Calculated properties

AuMnCs₂F₈ (space group #2) by r2SCAN+U+rVV10 => average volume per atom 17.6 Å3/atom
RhLuCl₆ (space group #149) by rev-vdW-DF2 => average volume per atom 25.0 Å3/atom
LuBi(BO3)2 (space group P-1) by r²SCAN => average volume per atom 12.1 Å3/atom
Zn(OH)2 (space group P21) by r2SCAN+rVV10 => average volume per atom 8.4 Å3/atom; vs observed: Zn(OH)2 (P212121): volume 10.65 Å³/atom (5 K, diffraction)
AlTlMn₂Zr₂ (space group #63) by GGA-PBE => average volume per atom 18.1 Å3/atom
TiSb₂ (titanium diantimonide) (space group #140), +0.5% biaxial strain in the (001) plane by PET-OMat-S (machine-learned potential) => average volume per atom 22.1 Å3/atom; vs observed: unstrained TiSb2 (I4/mcm): volume 21.51 Å³/atom (293 K, diffraction)
ScMnO₃ (space group #146) by r²SCAN => average volume per atom 10.8 Å3/atom
Ni₂LiSbO₆ (space group #146) by r2SCAN+U => average volume per atom 10.0 Å3/atom
AgI (space group Fm-3m) by r²SCAN => average volume per atom 28.7 Å3/atom; vs observed: AgI (P6mm): volume 34.45 Å³/atom (diffraction)
Al₄Pt (space group #139) by EAM (force field) => average volume per atom 15.8 Å3/atom
CuCaGe (space group #194) by r²SCAN => average volume per atom 20.6 Å3/atom; vs observed: CuCaGe (Pna21): volume 19.46 Å³/atom (diffraction)
Cu₃YSe₃ (space group #148) by HSE => average volume per atom 20.1 Å3/atom
Ni₄USi (space group #65), no spin by r²SCAN => average volume per atom 13.0 Å3/atom
B2 AlIr (space group #221) by r²SCAN => average volume per atom 13.5 Å3/atom
NaCl-type lanthanum monosulfide by PET-OMAD-S (machine-learned potential) => average volume per atom 24.7 Å3/atom; vs observed: volume 25.08 Å³/atom (diffraction)
Pt₆LiSb (space group #225) by r²SCAN => average volume per atom 15.5 Å3/atom
HfVWC2 (space group R3m) by r²SCAN => average volume per atom 12.0 Å3/atom
KCuI2 (space group C2/m) by r2SCAN+rVV10 => average volume per atom 37.1 Å3/atom
CrVF5 (space group C2/c) by GGA-PBE => average volume per atom 12.7 Å3/atom
ScYGe (space group #139) by r²SCAN => average volume per atom 23.2 Å3/atom
FeMgLi₂H₆ (space group #164) by r²SCAN => average volume per atom 9.4 Å3/atom
Sn2Sb3Te2 (space group R-3m) by r²SCAN => average volume per atom 30.7 Å3/atom
WBe2C2 (space group P63/mmc) by r²SCAN => average volume per atom 8.1 Å3/atom
CaSb₂F₁₂ (space group #148) by r2SCAN+rVV10 => average volume per atom 14.1 Å3/atom
ordered Mg₀.₇₅Zn₀.₂₅O (space group #123), -0.8% biaxial strain in the (001) plane by PW91 => average volume per atom 9.8 Å3/atom
rock-salt calcium sulphide (space group #225), -1.5% biaxial strain in the (001) plane by DFT-LDA => average volume per atom 21.0 Å3/atom; vs observed: unstrained CaS (Fm-3m): volume 23.03 Å³/atom (diffraction)
LaLi₃ (space group #221) by GGA-PBE => average volume per atom 27.3 Å3/atom
Pb₃Sr (space group #221) by r2SCAN+rVV10 => average volume per atom 30.6 Å3/atom; vs observed: Pb3Sr (P4/mmm): volume 30.84 Å³/atom (diffraction)
GaB₂F₇ (space group #1) by r2SCAN+D4 => average volume per atom 13.5 Å3/atom
ScRbS₂ (space group #166) by GGA-PBEsol => average volume per atom 23.5 Å3/atom; vs observed: volume 23.98 Å³/atom (293 K, diffraction)
LuKCs₂Cl₆ (space group #225) by r2SCAN+rVV10 => average volume per atom 33.0 Å3/atom
Cu₂Li₃SbO₆ (space group #70) by r²SCAN => average volume per atom 9.6 Å3/atom